{"compound": "La2O2(O2)", "space_group": "C2/m", "method": "DFT-r2SCAN", "B/G ratio": 2.40, "longitudinal speed of sound [km s⁻¹]": 5.72, "shear sound velocity [km s⁻¹]": 2.96, "average speed of sound [km s⁻¹]": 3.31, "Debye temperature [K]": 395, "amorphous limit of the lattice thermal conductivity [W/mK]": 1.0}
{"compound": "DyAg3Ga2", "space_group": "P6/mmm", "method": "PBEsol+SOC", "remark": "doubtful", "DOS near EF (about ±0.2 eV) [states/eV per atom]": 1.357}
{"compound": "ScCo2Sn2", "space_group": "Pmmn", "method": "DFT-r2SCAN", "calculated electronic band gap Eg with SOC included [eV]": 0.00}
{"compound": "Sc3Zn4Sn2", "space_group": "C2/m", "method": "DFT-r2SCAN", "DOS(EF) [per eV per atom]": 0.47}
{"compound": "CsLiS2", "space_group": "Imm2", "method": "DFT-PBEsol", "lowest optical-branch frequency at the BZ center (negative for an imaginary mode) [cm^-1]": 65.91, "orientationally averaged electronic relative permittivity εr,∞": 2.942, "mean long-wavelength refractive index": 1.715}
{"compound": "Cs3CrF7", "space_group": "Pbam", "method": "r2SCAN+U", "bulk modulus K [GPa]": 26}
{"compound": "Sc4AuCu3", "space_group": "P4/mmm", "method": "DFT-PBEsol", "formation energy per atom [eV/atom]": -0.41}
{"compound": "Li2Pt(IO3)6", "space_group": "P3", "system": "substitutional zinc on the lithium site (Zn_Li), at (0, 0, 0), Wyckoff 1a", "method": "r2SCAN with HSE06 band edges", "zero-phonon transition energy for hole capture by the q = 0 defect [eV]": 2.31, "Franck–Condon shift for hole capture at charge 0 [eV]": 1.03, "average vibrational quantum for hole capture by a center of charge 0 [meV]": 57, "lower-bound estimate of the Huang–Rhys parameter S for hole trapping in charge state 0": 18.2, "classical nonradiative hole-trapping barrier (defect charge 0 before capture) [eV]": 0.40, "peak emission energy Eem for hole capture at charge 0 (if radiative) [eV]": 1.28}
{"compound": "MnGe(BO3)2", "space_group": "R-3", "system": "at 600 K", "method": "r2SCAN+U", "phonon frequency below which 50% of the heat is carried for a grain size of 100 nm [cm^-1]": 118, "phonon frequency below which 90% of the heat is carried for a grain size of 100 nm [cm^-1]": 335}
{"compound": "iron(III) fluoride", "space_group": "P6_322", "system": "element: Fe", "method": "r2SCAN+U (U by linear response)", "energy gap at the r²SCAN+U level with its own on-site U and no intersite V [eV]": 4.88}
{"compound": "Rb4K2Hg2O", "space_group": "C2/m", "method": "DFT-r2SCAN", "formation energy per atom [eV/atom]": -0.46}
{"compound": "LaRh", "space_group": "Cmcm", "method": "DFT-r2SCAN", "resistivity ρ at 300 K [micro-ohm cm]": 29.0}
{"compound": "Ca2Zn5Si", "space_group": "Cmcm", "method": "DFT-r2SCAN", "width of the energy range where the principal components of Re ε differ in sign [eV]": 0.00, "average interband ε₂ between 800 and 2500 nm": 43}
{"compound": "Hf2CoGe2", "space_group": "C2/m", "system": "(20-1) surface, no spin", "method": "DFT-r2SCAN", "surface energy [J m-2]": 1.65}
{"compound": "MgTi4AlC2", "space_group": "P-6m2", "method": "DFT-PBEsol", "bulk modulus K [GPa]": 120}
{"compound": "Ni3Au3Ag2", "space_group": "Fmm2", "method": "DFT-PBEsol", "remark": "doubtful", "net magnetization [μB per atom]": 0.12}
{"compound": "Mo2Ge3", "space_group": "C2/m", "method": "DFT-HSE06", "calculated band-gap energy [eV]": 0.00}
{"compound": "manganese(III) phosphate", "space_group": "C2/c", "method": "r2SCAN+U", "m* of holes at 12° from the normal to (100) [m₀]": 2.4, "effective hole mass along a direction tilted 12° from the c axis [m₀]": 3.0, "effective hole mass parallel to b [m₀]": 3.3}
{"compound": "Cs4PbSn3Cl12", "space_group": "Im-3m", "method": "r2SCAN+rVV10", "distance to the convex hull [meV per atom]": 28, "E_coh [eV/atom]": 3.34, "D_calc [g/cc]": 3.70, "formation energy with SOC [eV/atom]": -1.705}
{"compound": "SrZn2Sb2", "space_group": "P-3m1", "method": "DFT-HSE06", "calculated Eg^dir [eV]": 0.38, "calculated electronic band gap Eg with SOC included [eV]": 0.12, "calculated minimum direct band gap with spin-orbit coupling [eV]": 0.13, "observed": "band gap = 0.27 eV (polycrystal, thermal gap from the Seebeck maximum)"}
{"compound": "Y3Ni4Ge4", "space_group": "Immm", "method": "DFT-r2SCAN", "ρλ figure of merit along the worst transport axis [×10⁻¹⁶ Ω m²]": 29.0}
{"compound": "Rb3Sc(OH)6", "space_group": "R-3c", "method": "DFT-r2SCAN", "electron DOS mass mde [m₀]": 0.53, "conduction-band effective DOS at room temperature [cm⁻³]": 9.6e+18, "spacing of the two lowest CBs [eV]": 1.35, "hole effective mass mp* [m₀]": 11, "mdh* [m₀]": 16, "effective density of states in the valence band at room temperature [cm⁻³]": 1.7e+21}
{"compound": "La3ZnO", "space_group": "Imma", "method": "DFT-r2SCAN", "bulk modulus K [GPa]": 66}
{"compound": "α-hafnium tungstate", "system": "substitutional niobium on the tungsten site (Nb_W), at (0.85, 0.85, 0.85), Wyckoff 4a", "method": "DD-RSH-CAM", "remark": "further charges may be stable", "(0/-1) CTL above the VBM [eV]": 2.96, "(0/-1) CTL below the CBM [eV]": 4.53}
{"compound": "LiH4WNS4", "space_group": "I-4", "method": "HISS", "calculated minimum direct band gap [eV]": 3.219}
{"compound": "ZnIn2SeS3", "space_group": "P1", "system": "at 300 K", "method": "r2SCAN+rVV10", "phonon frequency below which 50% of the heat is carried for a grain size of 100 nm [cm^-1]": 45, "phonon frequency below which 90% of the heat is carried for a grain size of 100 nm [cm^-1]": 83}
{"compound": "Bi2Ti4O11", "space_group": "C2/m", "method": "DFT-HSE06", "unit cell dimension a [Å]": 14.71, "unit-cell parameter b [Å]": 3.760, "lattice parameter c [Å]": 10.16, "D_calc [g/cc]": 6.326, "mean nearest-neighbour distance [Å]": 1.933, "conventional unit cell angle β [degrees]": 132.8, "observed": "Bi2Ti4O11 (C2/c): density = 6.1 g/cm³ (single crystal, pycnometric)"}
{"compound": "Ti8CN7", "space_group": "Fm-3m", "system": "neutral carbon vacancy (V_C), C-rich", "method": "DFT-r2SCAN", "formation energy of the unrelaxed defect [eV]": 1.80, "total moment difference (final − initial) [μB]": 0.0}
{"compound": "YAgSSe", "space_group": "P2_1", "method": "RS-DDH", "calculated band-gap energy [eV]": 1.84}
{"compound": "junction between Sn0.125Si0.875 and Ge0.875Si0.125 grown on Si0.25Ge0.75(001)", "method": "HSE06 + SOC", "conduction band offset of Ge0.875Si0.125 with respect to Sn0.125Si0.875 [eV]": 0.470, "valence band offset of Sn0.125Si0.875 with respect to Ge0.875Si0.125 [eV]": -0.382, "calculated Eg(Si0.875Sn0.125) [eV]": 0.768, "calculated Eg(Si0.125Ge0.875) [eV]": 0.856}
{"compound": "Pr3AsS5Cl2", "space_group": "Cc", "system": "(010) surface, ending in half a plane of S over 2 Cl, As, 3 Pr, half a plane of S and 3 S, from the bulk band edges", "method": "DFT-HSE06", "remark": "4f levels left out", "surface ionization potential (IP) [eV]": 6.24}
{"compound": "cubic TiC (100) on orthorhombic LaOS (201)", "method": "r2SCAN+rVV10", "remark": "this method failed a lab check: work of separation", "work of separation [J m-2]": 1.10}